Simulation summary

Compound, Symmetry, Case, lab value, Functional, Remark, Result
KCuCdF6, Imma, -, -, r²SCAN, -, abs(CQ) for Cu 36.3 MHz; highest nuclear quadrupole resonance frequency of copper 18.1 MHz; Vzz(Cd) -11.2 ×10²¹ V/m²; cadmium electric field gradient (EFG) asymmetry parameter 0.98
Cr2Ti3Sb(PO4)6, P1, -, -, HSE, -, max abs(m) in Cr atomic spheres 3.25 Bohr magnetons; max abs(m) in Ti atomic spheres 0.70 Bohr magnetons
Hf5CN4, R-3m, -, -, r²SCAN, -, 5d-projected electron count per Hf site in the occupied bands 2.5; occupied Hf 5d band center relative to the Fermi level -4.69 eV; 2p-projected electron count per C site in the occupied bands 3.4; occupied C 2p band center relative to the Fermi level -3.96 eV; 2p-projected electron count per N site in the occupied bands 4.1; occupied N 2p band center relative to the Fermi level -5.81 eV
Ti3Ir2Ge3, P-62m, -, -, r²SCAN, -, average interband contribution to Im(ε) in the 800–2500 nm range 22
NbCoB, Pmma, -, -, r²SCAN, -, theoretical bandgap energy 0.0 eV
InAlNbTe5, P21, -, -, r²SCAN+rVV10, the magnetic order is undecided, highest magnetic moment on any atom 0.70 Bohr magnetons; saturation magnetic polarisation Js 0.04 T; ferromagnetic stabilization energy relative to the lowest competing magnetic order 0.0 meV per magnetic atom
SrPt2Cu3, P6/mmm, on the lattice of SrPt2Au3, -, GGA-PBEsol, -, lowest ω_opt(Γ) (< 0 if imaginary) 36.59 1/cm
kermesite (Sb2OS2), P-1, "N on S's site, site 2i at 0.49 0.31 0.2", -, r²SCAN+rVV10 with HSE06 band edges, further charges may be stable, acceptor ionization energy (0/−) 0.21 eV; trap depth Ec − Et (0/−) 1.74 eV
α-GaAgO2, -, -, "GaAgO2 (Pna21): volume = 13.59 Å³/atom (293 K, diffraction)", r²SCAN, -, atomic volume 12 Å3/atom
lacunar spinel GaTa4Se8, -, "(111)-oriented surface, terminated by Ta over 3 Se and, on the other side, terminated by Ga over Se", -, r²SCAN, -, average surface energy of the two slab faces 0.56 J/m^2; half the trace of the mean surface stress tensor (tensile positive) -0.2 N/m
In2Te5, I4/m, -, -, HSE06 + SOC, -, number density of carriers of each sign without doping at 900 K 2.4e+16 cm⁻³
Pd3AuSn, Cmcm, -, -, r²SCAN, -, nearest-neighbour Pd–Au distance 2.76 Å; nearest-neighbour Pd–Sn distance 2.76 Å; Pd–Pd nearest-neighbor distance 2.79 Å
sphalerite ZnSe, -, complex of a zinc vacancy and indium on the zinc site, -, r²SCAN, -, "lowest obtained energy ΔE_min at 5.67 Å defect spacing and charge -1, measured from the closest-pair configuration 0.24 eV"
K2(H6TeO6)(SeO4), C2/c, "(111)-oriented surface, terminated by KH2 over K", -, r²SCAN, -, "surface relaxation Δz of the outer K atoms (relative to the slab center, outward positive) -0.52 Å"
Tl2Cd3PuF12, R-3m, -, -, r²SCAN+U, -, atomic volume 21 Å3/atom
La2O2Se, P-3m1, (01-11) surface, -, r²SCAN, -, surface IP 4.7 eV
TaMo15, Pm-3m, -, -, r²SCAN, -, rigidity modulus 123 GPa; Young's modulus of elasticity 321 GPa; Poisson's ratio 0.30; mass density 10.7 g/cm³; incompressibility K 268 GPa; universal elastic anisotropy index 0.26
Pd2ZrO6, P-31m, at 300 K, -, r²SCAN, -, force from third-order IFCs as % of that from second-order IFCs at classical thermal displacements 13; percentage contribution of four-phonon processes to the scattering of heat-carrying phonons 3; tunnelling contribution as a percentage of thermal conductivity 1
Mn3FeAs4, P2/m, -, -, r²SCAN, -, Mn 3d partial density of states at the Fermi level per eV per Mn atom 0.31; Fe 3d partial density of states at the Fermi level per eV per Fe atom 0.98; As 4s partial density of states at the Fermi level per eV per As atom 0.025; As 4p partial density of states at the Fermi level per eV per As atom 0.30
ScBr2I, C2/m, at 2 GPa, -, PET-OMat-S+D3(BJ) (machine-learned potential), -, lowest ω_opt(Γ) (< 0 if imaginary) 46.02 1/cm
monoclinic ZrO2, P21/c, "(110) surface, 7.3 Å film", "ZrO2 (monoclinic, P21/c): mean surface energy = 2.9 J/m² (surface enthalpy, hydrated surface, averaged over facets, calorimetry on nanoparticles)", HSE, -, surface energy γ 1.3 J/m^2
Ba3InAsP2, Cmce, "gap: G0W0, wavelength: 589, thickness: 50", -, r²SCAN, -, theoretical Kane energy at the minimum direct band gap 0.00 eV
ZrFe2Sn, Fm-3m, -, -, r²SCAN, -, lowest ω_opt(Γ) (< 0 if imaginary) 206.1 1/cm
In3ScO6, R-3, +1.8% shear strain between [11-20] and [0001], -, GGA-PBEsol, -, strain-induced change in total energy 0.847 meV/atom; shearing stress (τ) 1.152 GPa
InTaO4, I41md, -, -, r²SCAN, -, energy above the ground-state hull 64 meV/atom; cohesive energy Ec 6.19 eV/atom; mass density 8.09 g/cm³; energy of formation including the spin-orbit interaction -2.564 eV/atom
CaCu4P2, P21/c, spin-orbit: if heavy, -, r²SCAN with the coupling to phonons, -, "r2SCAN electronic specific heat coefficient γ, including any spin-orbit correction 4.55 mJ/(mol K²)"
Cd4OS3, Pmn21, +3% uniaxial strain along [100], -, HSE, -, a-axis lattice constant 8.304 Å; lattice constant b 6.881 Å; c 6.473 Å; mass density 5.045 g/cm³; ⟨dNN⟩ 2.346 Å; distance from oxygen to the closest atom in its first coordination shell 2.226 Å
NiRuIr, Imm2, -, -, r²SCAN, -, 3d-projected electron count per Ni site in the occupied bands 8.8; occupied Ni 3d band center relative to the Fermi level -2.02 eV; 4d-projected electron count per Ru site in the occupied bands 7.2; occupied Ru 4d band center relative to the Fermi level -3.42 eV; 5d-projected electron count per Ir site in the occupied bands 7.8; occupied Ir 5d band center relative to the Fermi level -4.00 eV
K3TlTi2Nb2Te8, P-3m1, -, -, r²SCAN, -, formation enthalpy -0.8 eV/atom
Cs2Na2TiTe4, C222, -, -, r²SCAN + SOC, -, r2SCAN gap with SOC 1.50 eV
Mg3In4Ga, I4/mmm, -, -, r²SCAN, -, In 5s partial density of states at the Fermi level per eV per In atom 0.12; In 5p partial density of states at the Fermi level per eV per In atom 0.41; Ga 4s partial density of states at the Fermi level per eV per Ga atom 0.22; Ga 4p partial density of states at the Fermi level per eV per Ga atom 0.23
spinel MgSc2S4, -, "aluminum on the magnesium site, in the growth that favours it most", -, r²SCAN with HSE06 band edges, -, formation energy with the Fermi level at midgap -0.78 eV